Computed values

At the DFT-r2SCAN level, Sn2Ge2SSe3 in I4/mmm (at 3 GPa) shows a lattice constant a of 5.684 Å, a lattice constant c of 11.41 Å, a density of 5.870 g/cm³, a mean distance to the nearest neighbour of 2.818 Å, a shortest distance from S to its first shell of neighbours of 2.779 Å and a longest distance from S to its first shell of neighbours of 2.842 Å.

At the DFT-HSE06 level, Mg3ZnO4 in Pmmm shows a lattice constant a of 2.988 Å, a lattice constant b of 4.219 Å, a lattice constant c of 5.969 Å, a density of 4.464 g/cm³ and a mean distance to the nearest neighbour of 2.101 Å.

Experiment gives ThSi (Pnma) a = 7.88, b = 4.15, c = 5.89 Å (diffraction, on the paper's own axes). According to DFT-PBE, FeB-type thorium monosilicide has a lattice constant a of 7.967 Å, a lattice constant b of 4.136 Å and a lattice constant c of 5.897 Å.

According to DFT-r2SCAN, InRu<sub>2</sub>Y<sub>3</sub> in P4/mmm has a lattice constant a of 3.466 Å, a lattice constant c of 10.96 Å, a density of 7.365 g/cm³, a mean distance to the nearest neighbour of 2.987 Å, a shortest distance from Y to its first shell of neighbours of 2.912 Å and a longest distance from Y to its first shell of neighbours of 3.466 Å.

At the DFT-r2SCAN level, NiCoZr<sub>4</sub> in I422 shows a lattice constant a of 6.384 Å, a lattice constant c of 5.366 Å, a density of 7.327 g/cm³, a mean distance to the nearest neighbour of 2.714 Å and a mean distance from Ni to its 10 nearest neighbours of 2.720 Å.

At the r²SCAN+D3(BJ) level, C12H8AgN5O3 in C2 (at a pressure of 4.5 GPa) shows a lattice constant a of 26.28 Å, a lattice constant b of 6.078 Å, a lattice constant c of 3.290 Å, a density of 2.412 g/cm³, a mean distance to the nearest neighbour of 1.190 Å and a shortest distance from H to its first shell of neighbours of 1.075 Å.

At the DFT-r2SCAN level, CoAl5 in I4/mcm shows a lattice constant a of 6.224 Å and a lattice constant c of 9.477 Å.

According to DFT-r2SCAN, Al<sub>6</sub>Au<sub>5</sub>Ag<sub>3</sub> in Amm2 has a lattice constant a of 4.881 Å, a lattice constant b of 4.880 Å, a lattice constant c of 19.33 Å, a density of 10.61 g/cm³, a mean distance to the nearest neighbour of 2.655 Å and a shortest distance from Al to its first shell of neighbours of 2.585 Å.

According to r²SCAN+D3(BJ), C<sub>3</sub>H<sub>3</sub>IN<sub>2</sub>O<sub>3</sub> in P2<sub>1</sub>/m (at 4.5 GPa) has a lattice constant a of 6.352 Å, a lattice constant b of 5.809 Å, a lattice constant c of 7.036 Å, a density of 3.215 g/cm³, a mean distance to the nearest neighbour of 1.284 Å and a shortest distance from H to its first shell of neighbours of 1.079 Å.

In experiments on NiYC2 (Amm2), a = 3.573, b = 4.508, c = 6.035 Å (orthorhombic CeNiC2-type, Amm2 setting, powder XRD, on the paper's own axes). At the r²SCAN+D4 level, NiYC<sub>2</sub> in Amm2 shows a lattice constant a of 3.595 Å, a lattice constant b of 4.477 Å and a lattice constant c of 5.968 Å.

Measurements on unstrained BiBr3 (P21/c) find a density of 5.7 g/cm³ (298 K). At the r²SCAN+rVV10 level, bismuth bromide in C2/m (+0.5% biaxial strain in the (001) plane) shows a lattice constant a of 7.168 Å, a lattice constant b of 12.41 Å, a lattice constant c of 6.811 Å, a density of 5.244 g/cm³, a mean distance to the nearest neighbour of 2.875 Å and a shortest distance from Bi to its first shell of neighbours of 2.873 Å.

At the DFT-r2SCAN level, Mo3W3Si2 in R32 (+1% biaxial strain in the (0001) plane) shows a lattice constant a of 6.998 Å, a lattice constant c of 8.412 Å, a density of 12.51 g/cm³, a mean distance to the nearest neighbour of 2.526 Å, a shortest distance from W to its first shell of neighbours of 2.459 Å and a longest distance from W to its first shell of neighbours of 3.028 Å.

According to DFT-PBEsol, Cs2RbRuF6 in I4/m has a lattice constant a of 6.505 Å, a lattice constant c of 9.263 Å, a density of 4.798 g/cm³ and a mean distance to the nearest neighbour of 2.282 Å.

Experiment gives C6F4I2 (P21/c) a = 6.219, b = 11.617, c = 5.788 Å (180 K, X-ray diffraction, on the paper's own axes). At the r²SCAN+D3(BJ) level, C<sub>6</sub>F<sub>4</sub>I<sub>2</sub> in P2<sub>1</sub>/c shows a lattice constant a of 7.945 Å, a lattice constant b of 5.978 Å, a lattice constant c of 9.049 Å, a density of 3.157 g/cm³, a mean distance to the nearest neighbour of 1.466 Å and a β of the conventional cell of 100.4 °.

At the DFT-HSE06 level, RbCsH<sub>2</sub>Cl<sub>4</sub> in I422 shows a lattice constant a of 7.305 Å, a lattice constant c of 8.800 Å, a density of 2.561 g/cm³, a mean distance to the nearest neighbour of 2.050 Å, a shortest distance from Cl to its first shell of neighbours of 1.551 Å and a longest distance from Cl to its first shell of neighbours of 1.551 Å.

According to DFT-r2SCAN, Al<sub>3</sub>PAsSb in Cm has a lattice constant a of 13.53 Å, a lattice constant b of 4.080 Å, a lattice constant c of 5.768 Å, a density of 3.557 g/cm³, a mean distance to the nearest neighbour of 2.439 Å and a β of the conventional cell of 115.2 °.

According to DFT-r2SCAN, Mo<sub>4</sub>W<sub>3</sub>Ta<sub>2</sub> in P-3m1 has a lattice constant a of 4.489 Å, a lattice constant c of 8.323 Å, a density of 14.83 g/cm³, a mean distance to the nearest neighbour of 2.729 Å and a shortest distance between two atoms of 2.703 Å.

According to DFT-r2SCAN, Mg2Pd in I41/amd has a lattice constant a of 8.499 Å and a lattice constant c of 12.02 Å.

At the DFT-r2SCAN level, Zr5Mo in C2/m shows a lattice constant a of 11.10 Å, a lattice constant b of 3.413 Å, a lattice constant c of 7.365 Å, a density of 6.999 g/cm³, a mean distance to the nearest neighbour of 2.884 Å and a β of the conventional cell of 110.1 °.

At the DFT-HSE06 level, a Se<sub>Br</sub> center in K<sub>3</sub>F<sub>2</sub>Br in Immm (1 in 5) shows a lattice constant a of 4.310 Å, a lattice constant b of 5.312 Å, a lattice constant c of 13.65 Å, a mean distance from the doped site to its 8 nearest neighbours of 3.490 Å and a change in volume per atom of 0.441 %.

According to r²SCAN+D3(BJ), CH<sub>7</sub>F<sub>5</sub>N<sub>6</sub>O<sub>2</sub>S in P-1 (at 3 GPa) has a lattice constant a of 6.521 Å, a lattice constant b of 7.198 Å, a lattice constant c of 8.251 Å, a density of 2.369 g/cm³, a mean distance to the nearest neighbour of 1.230 Å and a shortest distance from O to its first shell of neighbours of 1.242 Å.

According to DFT-r2SCAN, a Zr<sub>V</sub> center in hafnium pyrovanadate in Pa-3 (1 in 8) has a lattice constant a of 8.933 Å, a mean distance from the doped site to its 4 nearest neighbours of 1.940 Å and a change in volume per atom of 2.043 %.

According to DFT-r2SCAN, Zn<sub>3</sub>MgO<sub>4</sub> in P-43m has a lattice constant a of 4.559 Å, a density of 4.986 g/cm³, a mean distance to the nearest neighbour of 1.967 Å, a shortest distance from O to its first shell of neighbours of 1.960 Å and a longest distance from O to its first shell of neighbours of 1.979 Å.

At the r²SCAN+D3(BJ) level, MoSTe in Cm (+1.5% uniaxial strain along [010]) shows a lattice constant a of 13.82 Å, a lattice constant b of 3.401 Å, a lattice constant c of 10.05 Å, a density of 6.379 g/cm³, a mean distance to the nearest neighbour of 2.502 Å and a shortest distance from Mo to its first shell of neighbours of 2.379 Å.

Measurements on unstrained IrSb (NiAs type, P63/mmc) find a = 3.978, c = 5.521 Å (298 K). At the DFT-PBEsol level, IrSb in P63/mmc (+2.4% uniaxial strain along [1-100]) shows a lattice constant a of 4.075 Å, a lattice constant c of 5.510 Å, a density of 13.43 g/cm³, a mean distance to the nearest neighbour of 2.704 Å, a shortest distance from Ir to its first shell of neighbours of 2.704 Å and a longest distance from Ir to its first shell of neighbours of 2.755 Å.

According to DFT-r2SCAN, N substituting for B in RuB in P-6m2 (25% N) has a lattice constant a of 2.892 Å, a lattice constant c of 2.777 Å, a mean distance from the doped site to its 6 nearest neighbours of 2.161 Å and a change in volume per atom of -0.319 %.

According to DFT-HSE06, S substituting for O (site 3 of 3) in Sr3MoO6 in P21/c (1 in 24) has a lattice constant a of 5.820 Å, a lattice constant b of 6.169 Å, a lattice constant c of 10.22 Å, a mean distance from the doped site to its nearest neighbour of 2.524 Å and a change in volume per atom of 2.494 %.

At the DFT-r2SCAN level, Sr<sub>3</sub>RaS<sub>4</sub> in Cmmm shows a lattice constant a of 8.783 Å, a lattice constant b of 12.40 Å and a lattice constant c of 4.375 Å.

As measured, Pd3P2S8 (P-3m1) has a = 6.836, c = 7.239 Å (trigonal, single crystal). According to RPBE, palladium thiophosphate in P-3m1 (remark: it relaxed far from the starting structure) has a lattice constant a of 7.408 Å and a lattice constant c of 10.887 Å.

When Tb2Ba3P4S16 (Pbcn) is measured, a = 19.113, b = 10.261, c = 12.616 Å (293 K, diffraction, on the paper's own axes). According to MS2, Tb<sub>2</sub>Ba<sub>3</sub>P<sub>4</sub>S<sub>16</sub> in Pbcn has a lattice constant a of 19.269 Å, a lattice constant b of 10.362 Å and a lattice constant c of 12.717 Å.

At the DFT-r2SCAN level, a Sc<sub>Ta</sub> center in GaTa<sub>2</sub>C MAX phase in P6<sub>3</sub>/mmc (1 in 16) shows a lattice constant a of 3.112 Å, a lattice constant c of 13.59 Å, a mean distance from the doped site to its 3 nearest neighbours of 2.245 Å and a change in volume per atom of 0.587 %.

At the DFT-HSE06 level, ZnHg<sub>2</sub>Cd<sub>2</sub>Se<sub>3</sub>S<sub>2</sub> in Cm (+1% biaxial strain in the (100) plane) shows a lattice constant a of 14.00 Å, a lattice constant b of 4.238 Å, a lattice constant c of 10.46 Å, a density of 6.160 g/cm³, a mean distance to the nearest neighbour of 2.533 Å and a shortest distance from Hg to its first shell of neighbours of 2.570 Å.